For scandium, the first ionization energy is 633 kJ/mol.

Titanium's first ionization energy is 659 kJ/mol.

The first ionization energy of vanadium is 651 kJ/mol.

The first ionization energy of the chromium atom is 653 kJ/mol.

Tables give the first ionization energy of manganese as 717 kJ/mol.

Tables give the first ionization energy of iron as 762 kJ/mol.